| Crystal | Symmetry | Case | Functional | Volume [Å³/atom] | experiment |
|---|---|---|---|---|---|
| ordered Ba₀.₅Sr₀.₅Cu₂ | Immm, No. 71 | - | DFT (r2SCAN) | 23 | - |
| Li₃Y₃Pd₂PtSi₃ | Cm, No. 8 | Cm order | PET-OMAD-S (machine-learned potential) | 16 | - |
| ordered K₀.₂Na₀.₈Cl | R3̄m, No. 166 | - | r2SCAN+rVV10 | 23 | - |
| Ti₃Ge₂N₄ | P3̄m1, No. 164 | - | DFT (r2SCAN) | 13 | - |
| Co₂Al₅ | P6₃/mmc, No. 194 | +0.8% biaxial strain in the (11-20) plane | DFT-PBEsol | 14 | unstrained Co2Al5 (P63/mmc): volume = 13.67 Å³/atom (diffraction) |
| VTe₂ | R3m, No. 160 | - | DFT (LDA) | 23 | VTe2 (C2/m): volume = 24.47 Å³/atom (diffraction) |
| VFe₄AlSi₂ | R3̄m, No. 166 | R-3m order with 50% unlike pairs | MACE-MPA-0 (machine-learned potential) | 11 | - |
| MgGa₂TiO₆ | Pna2₁, No. 33 | - | DFT (r2SCAN) | 10 | - |
| Ra₄CaS₅ | R3̄m, No. 166 | - | r2SCAN+rVV10 | 33 | - |
| BaAgCuSeS | C2/m, No. 12 | - | hybrid DFT (HSE06) | 24 | - |
| La₂AgIn₃ | P3m1, No. 156 | at 6 GPa | AM05 | 24 | - |
| Fr₂PuCl₆ | P3̄m1, No. 164 | - | r2SCAN+U | 34 | - |
| Mg2Ta2O5 | Im-3m | - | DFT (r2SCAN) | 11 | - |
| ZrTiS4 | P2/m | - | rVV10 | 21 | - |
| NiCoO₃ | R3̄, No. 148 | - | DFT (r2SCAN) | 9 | - |
| HfIrPdZn | I-4m2 | - | DFT (r2SCAN) | 16 | - |